[rev-vdW-DF2] Ba2TlNbO6 (#87) (remark: doubtful: it includes the strain energy of another functional's geometry): energy of formation = -2.5 eV per atom
[r2SCAN] BeZn4Se3Te2 (#44): volume = 24 Å³ per atom
[r2SCAN] CrN (chromium nitride) (#194): shear modulus = 199 GPa, Young's modulus = 478 GPa, Poisson ratio = 0.20, density = 6.20 g/cm³, hydrostatic bulk modulus = 261 GPa, universal anisotropy index = 0.16 [experiment: CrN (B1-NaCl, Fm-3m): Young's modulus 400 GPa; CrN (Fm-3m): Poisson's ratio 0.22 (film); CrN (NaCl type, Fm-3m): density 6.1 g/cm³ (X-ray density, X-ray powder diffraction); CrN (Pnma): bulk modulus 243 GPa (zero-pressure modulus from compression)]
[HSE06] Hf6RuRh (I4/mmm): calculated band gap = 0.0 eV